Computed values

At the r²SCAN level, Co2Ir6Ga [P42/mnm] shows a net moment of 0.5 μB/atom.
According to r2SCAN+rVV10, Al(110) grown on LaTaO₄(100) has a shortest distance across of 1.82 Å and an interface dipole of 1.78 eV.
According to r²SCAN, orthorhombic SrCaZn₂ intermetallic [Amm2] has a quadrupole coupling size (Ca) of 0.989 MHz and a highest NQR line (Ca) of 0.205 MHz.
According to HSE, a vacancy on the O site in amorphous Al₂SiO₅ (remark: this method missed its lab check; a learned potential made the glass; HSE06 spreads holes too much in silica; often inside a band) has a standard deviation over sites of the vertical level above valence band (charge 0 to +1) of 0.31 eV and a standard deviation over sites of the vertical level above valence band (charge -1 to -2) of 0.36 eV.
At the r2SCAN+SOC level, tetragonal Pd₁₄AuBi intermetallic [P4/mmm] shows a density of states within about 0.4 eV of the Fermi level of 1.290 states/eV per atom.
According to HSE06 + spin-orbit coupling, BaCaAs2 [P-62m] has a undoped Seebeck coefficient (300 K) of -430 μV/K, a undoped Seebeck coefficient (600 K) of -294 μV/K and a undoped Seebeck coefficient (900 K) of -249 μV/K.
According to r2SCAN+rVV10, trigonal sodium indium gallium chloride NaInGa₂Cl₈ [P3̄] has an electrons per atom (filled shells, Cl 3p) of 5.4 and a band centre from the valence band top (filled shells, Cl 3p) of -1.64 eV.
According to r2SCAN+rVV10 with HSE06 band edges, a ThS₂(001)/HgCdO₂(100) junction has a valence offset (film less substrate) of 0.73 eV and a conduction offset (film less substrate) of 0.53 eV.
According to GGA-PBEsol, Ta2AlC [R3m] has an energy of formation of -0.6 eV/atom.
At the r2SCAN + spin-orbit coupling level, free carriers (electrons) in trigonal bismuth telluride Bi₂Te₃ [P3̄m1] (remark: The undoped crystal's own electrons and holes change the coefficient by 10 μV/K or more up to 10¹⁸ per cm³ at 300 K, up to 10¹⁹ at 600 K and up to 10²⁰ at 900 K, and the second set's often at heavier doping and lower temperature too. Those values hang on the gap, and on giving electrons and holes the same relaxation time. r2SCAN usually makes a gap too narrow. HSE06 gives these bands a gap of 0.11 eV) shows a Seebeck coefficient at 300 K (doping 1e+18 per cm³) of -130 μV/K, a Seebeck coefficient at 300 K (doping 1e+19 per cm³) of -156 μV/K and a Seebeck coefficient at 300 K (doping 1e+20 per cm³) of -39 μV/K.
At the r²SCAN level, NiAs-type ScTe [P63/mmc] (-1% uniaxial strain along [1-100]) shows a lowest optical phonon at the zone centre (negative if imaginary) of 119.3 cm⁻¹.
At the HSE level, monoclinic TiP₃O₉ [Cc] shows a calculated band gap of 3.0 eV.
At the PET-OMat-S (machine-learned potential) level, B11 TiAu [P4/nmm] (+2.25% shear strain between [110] and [001]) (remark: without LO-TO splitting) shows a top optical phonon of 278 cm-1.
According to DFT-LDA, InGaN2 [R-3m] (at 6 GPa) has a calculated smallest direct gap of 0.766 eV. When In0.5Ga0.5N (alloy, wurtzite, P63mc) is measured, the band gap is 1.75 eV (film, 295 K, optical absorption).
At the r2SCAN + spin-orbit coupling level, free carriers (electrons) in orthorhombic PbReO₄Cl [Pmn2₁] shows a Seebeck coefficient at 600 K (doping 1e+18 per cm³) of -759 μV/K, a Seebeck coefficient at 600 K (doping 1e+19 per cm³) of -561 μV/K, a Seebeck coefficient at 600 K (doping 1e+20 per cm³) of -362 μV/K and a Seebeck coefficient at 600 K (doping 1e+21 per cm³) of -163 μV/K.
At the r²SCAN level, orthorhombic Ca₂Cu₅Ga₅ intermetallic [Pmmm] shows an energy of formation of -0.3 eV/atom.
At the r²SCAN level, hexagonal yttrium platinum arsenide YPtAs [P6₃/mmc] shows a phonon energy below which half of the resistivity at 77 K lies of 9.0 meV.
According to r²SCAN, Rh2CuSi [P4/mmm] has a lattice constant a of 2.876 Å, a lattice constant c of 6.095 Å, a density of 9.798 g/cm³ and a mean distance to the nearest neighbour of 2.503 Å.
At the r²SCAN level, tetragonal Sc₅PtAg₄ intermetallic [P4/mmm] shows a volume of 19 Å³/atom.
At the r²SCAN level, tetragonal HfNbPd intermetallic [P4/nmm] shows an interband ε2 (3 eV) of 17 and an interband ε2 (5 eV) of 13.
According to r2SCAN + spin-orbit coupling, SrNiRuAs2 [I-4m2] has a magnetic anisotropy constant of -0.22 MJ/m³ and a spin magnetisation of 0.06 T.
According to r2SCAN+rVV10, the orthorhombic CaY₃ZnGaSe₈ (010) surface [Pmn2₁] has a surface ionization energy of 6.0 eV.
According to CHGNet 0.3.0 (machine-learned potential), tetragonal strontium rhodium arsenide SrRh₂As₂ [I4/mmm] has a lowest optical phonon at the zone centre (negative if imaginary) of 62.97 cm⁻¹.
At the HSE level, monoclinic Ba₂PbGeO₆ [P2₁] shows a mean electron mass of 0.56 m_e.
According to DD-r2SCANH, orthorhombic zinc bismuth indium sulfide ZnBiInS₄ [Imma] has a calculated band gap of 1.4 eV.
At the r²SCAN level, tetragonal SrIn₆Ga₂ intermetallic [P4/mmm] shows a reflectance (450 nm) of 76 %, a reflectance (550 nm) of 79 %, a reflectance (633 nm) of 80 % and a reflectance (650 nm) of 80 %.
At the r2SCAN with the coupling to phonons level, Sc3SbTe2 [C2/c] shows a Sommerfeld coefficient γ in r2SCAN of 11.33 mJ/(mol K²).
According to r²SCAN, La3YCu2 [Pmc21] has an electrons per atom (filled shells, Cu 3d) of 9.6 and a band centre from the Fermi level (filled shells, Cu 3d) of -3.21 eV.
According to r²SCAN, HfNi2Al5 [I4/mmm] has an energy of formation of -0.6 eV/atom.
According to r²SCAN, rhombohedral platinum boride Pt₄B [R3̄m] has a plasma frequency of 5.34 eV, a rms Fermi velocity of 5.20 ×10⁵ m/s, a resistivity times mean free path of 10.0 ×10⁻¹⁶ Ω m², a lowest plasma frequency of 4.37 eV, a highest plasma frequency of 5.77 eV and a resistivity times mean free path along best axis of 8.61 ×10⁻¹⁶ Ω m².
At the HSE level, Na2CaP2O7 [P-1] shows a calculated least direct gap of 6.97 eV and a calculated band gap with spin-orbit coupling of 6.92 eV.
According to r²SCAN, monoclinic Nb₂TeO₈ [C2/m] has an electron Frohlich coupling of 2.04, an electron polaron binding of 167 meV, an electron polaron mass of 1.2 m_e and a mean longitudinal polar phonon of 80 meV.